compound & symmetry & case & experimental value & functional & remark & result \\
\hline
Tl2AcNpSe4 & P2/m & - & - & r2SCAN+rVV10 & - & electron effective mass along [010] 0.78 m₀; electron mass 6° off the a-axis 1.6 m₀; effective electron mass at 6° to the ab-plane normal 4.1 m₀ \\
KF·4H$_2$O & P2$_1$/c & - & - & r2SCAN+rVV10 shifted to the HSE06 gap & - & static refractive index n(0) 1.37; electronic dielectric constant 1.88; refractive index at a wavelength of 589 nm 1.38; long-wavelength refractive-index anisotropy 0.003; Δn at 589 nm 0.003; Abbe no. 91 \\
C$_9$H$_{11}$ClN$_2$O & P$\bar{1}$ & at 2 gigapascals & C9H11ClN2O (P-1) at ambient pressure: volume = 10.41 Å³/atom (293 K, diffraction) & rVV10 & - & volume per atom 9 Å³/atom \\
Cs2NbCl4F2 & I4/mmm & - & - & r2SCAN+rVV10 & - & E_above_hull 0.0 meV per atom; energy of cohesion 4.20 eV per atom; density 3.50 g cm⁻³ \\
WCaON$_2$ & P1 & positive charge carriers (holes) & - & HSE06 + spin-orbit coupling & - & maximum PF/τ at room temperature 12 ×10¹⁰ W/(m K² s); maximum PF/τ at 600 K 25 ×10¹⁰ W/(m K² s); maximum PF/τ at 900 K 32 ×10¹⁰ W/(m K² s) \\
Zn$_{15}$Pt$_2$Ca$_2$ & R$\bar{3}$m & - & - & DFT (r2SCAN) & - & EFG tensor eigenvalue V$_{zz}$ for Ca -1.03 ×10²¹ V/m²; Ca-site field-gradient asymmetry parameter 0.00; Ca quadrupolar coupling constant C$_Q$ (absolute value) 1.01 MHz; highest ν$_{NQR}$(Ca) 0.217 MHz \\
Sr7CaPt2O12 & R32 & at 300 K & - & DFT (r2SCAN) & - & a-axis lattice thermal conductivity of a single 100 nm grain 2.7 W/m-K; b-axis lattice thermal conductivity of a single 100 nm grain 2.7 W/m-K; lattice thermal conductivity along the c axis within a single 100 nm grain 3.4 W/m-K \\
C$_8$H$_4$Br$_3$N & P2$_1$/c & - & - & r2SCAN+rVV10 & - & C 2p orbital occupancy per atom 2.7; VBM-referenced center of mass of the occupied C 2p partial DOS -5.35 eV; H 1s orbital occupancy per atom 0.6; VBM-referenced center of mass of the occupied H 1s partial DOS -7.10 eV; N 2p orbital occupancy per atom 3.5; VBM-referenced center of mass of the occupied N 2p partial DOS -6.44 eV \\
PaMn$_2$Na$_2$Te$_6$ & C2/m & - & - & r2SCAN+rVV10 & - & nearest-neighbour Mn–Te distance 2.83 Å; nearest-neighbour Pa–Te distance 2.97 Å; nearest-neighbour Na–Te distance 3.15 Å \\
PtLiCsBr$_6$ & P312 & - & - & r2SCAN+rVV10 shifted to the HSE06 gap & - & ordinary refractive index at 589 nm 2.17; refractive index n in the crystallographic c direction at λ = 589 nm 2.08 \\
Y2NiGe3 & Pmm2 & - & - & DFT (r2SCAN) & - & reflectance at a wavelength of 450 nm 46 %; reflectance at a wavelength of 550 nm 47 %; reflectance at a wavelength of 633 nm 52 %; reflectance at a wavelength of 650 nm 53 % \\
ordered MgZnSi$_{0.5}$Ge$_{0.5}$O$_4$ & Cm & - & - & TPSS & - & average electron effective mass 0.33 m₀ \\
mullite-type Al$_4$Bi$_2$O$_9$ & - & - & - & hybrid DFT (HSE06) & - & calculated direct gap E$_g$^dir 4.04 eV \\
Mg2TiIr5B2 & P4/mbm & - & - & DFT (r2SCAN) & - & average interband ε₂ between 800 and 2500 nm 19 \\
BaSrAs2 & P-62m & electrons & - & r2SCAN + spin-orbit coupling & The undoped crystal's own electrons and holes change the coefficient by 10 μV/K or more up to 10¹⁸ per cm³ at 600 K and up to 10¹⁹ at 900 K, and the second set's often at heavier doping and lower temperature too. Those values hang on the gap, and on giving electrons and holes the same relaxation time. r2SCAN usually makes a gap too narrow. HSE06 gives these bands a gap of 0.82 eV & Seebeck coefficient S at T = 900 K and doping concentration 1e+18 cm⁻³ -318 μV K⁻¹; Seebeck coefficient S at T = 900 K and doping concentration 1e+19 cm⁻³ -406 μV K⁻¹; Seebeck coefficient S at T = 900 K and doping concentration 1e+20 cm⁻³ -281 μV K⁻¹; Seebeck coefficient S at T = 900 K and doping concentration 1e+21 cm⁻³ -103 μV K⁻¹ \\
UTm$_2$Ca$_3$N$_6$ & C2/m & - & - & DFT (r2SCAN) & 4f levels left out & E_above_hull 0.0 meV per atom; density 7.51 g cm⁻³ \\
GaB$_2$N$_2$As & Fmm2 & - & - & r2SCAN+rVV10 & - & volume per atom 12 Å³/atom \\
LiBa2GaS4 & P21/m & - & - & r2SCAN+rVV10 & - & EFG tensor eigenvalue V$_{zz}$ for Li -0.112 ×10²¹ V/m²; Li-site field-gradient asymmetry parameter 0.02; Li quadrupolar coupling constant C$_Q$ (absolute value) 0.108 MHz; highest ν$_{NQR}$(Li) 0.054 MHz; EFG tensor eigenvalue V$_{zz}$ for Ga 1.26 ×10²¹ V/m²; Ga-site field-gradient asymmetry parameter 0.59 \\
Mo$_2$TaTi & Fm$\bar{3}$m & - & - & DFT (r2SCAN) & - & real part of the dielectric function at 633 nm -1.8; absorptive part ε$_2$ of the complex permittivity for 633 nm light 16 \\
ordered Cd$_{0.6}$Hg$_{0.4}$Se & R3m & (10$\bar{1}$0)-plane biaxial strain: -1% & - & hybrid DFT (HSE06) & - & calculated band gap E$_g$ 0.7 eV \\
CuLi$_2$As & P6$_3$/mmc & - & - & r2SCAN + spin-orbit coupling & The undoped crystal's own electrons and holes change the coefficient by 10 μV/K or more up to 10²¹ per cm³ at 300 K, up to 10²¹ at 600 K and up to 10²¹ at 900 K, and the second set's often at heavier doping and lower temperature too. Those values hang on the overlap, and on giving electrons and holes the same relaxation time. r2SCAN can close a real gap. HSE06 gives these bands no gap & n$_i$ at room temperature 4.8e+20 cm^-3; n$_i$ at 600 K 4.9e+20 cm^-3; n$_i$ at 900 K 5.2e+20 cm^-3 \\
Li3(TeO3)(OH) & P21/m & holes & - & r2SCAN + spin-orbit coupling & - & Seebeck coefficient S at T = 900 K and doping concentration 1e+18 cm⁻³ 785 μV K⁻¹; Seebeck coefficient S at T = 900 K and doping concentration 1e+19 cm⁻³ 587 μV K⁻¹; Seebeck coefficient S at T = 900 K and doping concentration 1e+20 cm⁻³ 389 μV K⁻¹; Seebeck coefficient S at T = 900 K and doping concentration 1e+21 cm⁻³ 195 μV K⁻¹ \\
CaF$_2$ & Fm$\bar{3}$m & pair made of an oxygen dopant on a fluorine site and a sodium dopant on a calcium site & - & hybrid DFT (HSE06) & the host may rearrange around Na_Ca–O_F(+1) & E(2+/+) - E$_{VBM}$ 0.78 eV; E$_{CBM}$ - E(2+/+) 8.68 eV \\
AuKSe & Cmcm & gold-site vacancy, growth conditions giving the lowest defect formation energy & - & r2SCAN+rVV10 with HSE06 band edges & - & E$_f$(q = +1, E$_F$ = E$_{VBM}$) 0.47 eV; E$_f$(q = 0, E$_F$ = E$_{VBM}$) 0.84 eV; E$_f$(q = -1, E$_F$ = E$_{VBM}$) 1.37 eV \\